Q: What does TASK give for rhombohedral Na4CdAs2 [#166] ((0001) in-plane biaxial strain of +1.2%)?
A: The effective mass of electrons is 0.26 m_0.

Q: What does DFT (LDA) give for FeO [P63/mmc] (spins parallel)?
A: The atomic volume is 11 Å³/atom.
As measured, FeO (R-3m) has a volume of 10.05 Å³/atom (10 K, diffraction).

Task: estimate the r²SCAN+rVV10 result for monoclinic Bi2BeTaVO9 [#8].
Answer: calculated band gap 1.6 eV

Q: What does r²SCAN with HSE06 band edges give for a fluorine atom occupying an oxygen lattice site in monoclinic CdSO4·H2O [#14] (4e site at (0.28, 0.1, 0.23), most favorable growth conditions for the defect)?
A: The defect formation energy at the valence band maximum (q = +1) is -2.08 eV and the defect formation energy at the valence band maximum (q = -1) is 5.70 eV.

Task: estimate the r²SCAN+U result for cubic Ba2LaFeO6 [#225].
Answer: antiferromagnetic-to-paramagnetic transition temperature 3.9 K, mean-field ordering temperature 11 K, Curie-Weiss temperature θCW -48 K and magnon bandwidth W 5.1 meV

Q: What does DFT (r2SCAN) give for tetragonal HfZr2Ga2 [#127]?
A: The E_f is -0.6 eV per atom.

Q: What does DFT (r2SCAN) give for monoclinic La2Mo4O15 [#14] ((001) in-plane biaxial strain of +1%)?
A: The atomic volume is 15 Å³/atom.

Q: What does r²SCAN+U+rVV10 give for monoclinic CsAgMnCl4 [#11]?
A: The energy separation to the next valence band of the same spin is 0.18 eV.

Q: What does r²SCAN + spin-orbit coupling give for monoclinic V2WO8 [#8]?
A: The 900 K thermoelectric power (TEP) without doping is -233 uV/K.

Task: estimate the PBEsol+D3 result for hawleyite (CdS).
Answer: atomic volume 24 Å³/atom
Experiment gives it a volume of 24.81 Å³/atom (diffraction).

Q: What does r²SCAN+rVV10 give for orthorhombic Ta5B6(010)/cubic AlAs(110)?
A: The d_min (film–substrate) is 2.01 angstrom.

Task: estimate the DFT (r2SCAN) result for tetragonal SrY2Mg3 [#123].
Answer: shear modulus μ 20.7 GPa, E 51.7 GPa, Poisson ratio (ν) 0.25, ρ 3.07 g/cm3, bulk modulus 34.0 GPa and elastic anisotropy index Aᵁ 1.9